crystal	symmetry	case	experimental value	functional	cell volume per atom [Å³/atom]
Zr4Zn2O	P4/mmm	-	-	r2SCAN	17.3
tetragonal Ag2 Pd2 Zn1	I4/mmm	-	-	optB88-vdW	15.8
orthorhombic S1 Se3 W2	Imm2	-	-	GFN1-xTB (tight binding)	18.4
Ti3Mn2Ge3	P63/mcm	-	-	r2SCAN	15.2
orthorhombic Hf1 Te3	Cmcm	-	-	r2SCAN+rVV10	29.6
monoclinic Co1 Fe2 Ni3 Pt3	C2	-	-	r2SCAN	12.7
AgCuSc2Se4	I-4	at 4 GPa	-	r2SCAN+SOC	24.3
rhombohedral O6 Pb3 Sn1	R-3	-	-	r2SCAN	14.4
trigonal Ba4 Cr2 Nb1 S9	P321	-	-	r2SCAN	24.2
hexagonal GeSb2Te4	R-3m	-	-	r2SCAN+rVV10	31.1
trigonal Ac1 Cs1 Mo2 O8	P-3m1	-	-	r2SCAN	23.6
KCN	Pmmn	-	-	BEEF-vdW	24.1
orthorhombic Pd1 Pt1 Ru1 Ta1	Pmmm	-	-	r2SCAN	15.0
monoclinic Co1 Cu10 Pt1	C2/m	at a pressure of 3 GPa	-	HSE06	12.1
VRuAs	Pnma	-	-	PBEsol	14.0
orthorhombic Hg4 S1 Se3	Amm2	at a pressure of 2 GPa	-	PBEsol	28.3
Cu3Au-type VPt3	-	+1% uniaxial deformation along [111]	unstrained VPt3 (Pm-3m): volume 14.59 Å³/atom (diffraction)	HSE06	14.9
Ca2MgRh2	C2/m	-	-	r2SCAN	21.3
YCo2Ga2	P4/nmm	-	-	r2SCAN	16.0
orthorhombic Al8 Cu3 Ti1	C222	at a pressure of 12 GPa	-	r2SCAN	14.0
TiTaCrRu	P4mm	-	-	r2SCAN	14.8
orthorhombic Ru1 V4 W1	Cmmm	-	-	r2SCAN	13.6
Cr2AlInSe6	Cm	-	-	r2SCAN+rVV10	23.2
Y2Sn5	Pmmn	-	-	r2SCAN	26.6
monoclinic K2 Se6 U2 Zr1	C2/m	-	-	r2SCAN+rVV10	30.6
Zr3InB	Pm-3m	-	-	r2SCAN	20.2
tetragonal Ge2 La1 Mn1 Pd1	I-4m2	-	-	HSE06	19.7
monoclinic P6 S18 Zn4	C2/m	-	volume 22.62 Å³/atom (diffraction)	r2SCAN+rVV10	22.4
rhombohedral Ge1 O16 Sn3 W4	R3	-	-	HSE06	18.5
KNa2SbO4	I-42m	-	-	SevenNet-0+D3(BJ) (machine-learned potential)	16.4
Lu2UZrO8	I-4	-	-	HSE06	11.9
cubic In2 Mg1 Pm1	Fm-3m	-	-	r2SCAN+rVV10	25.2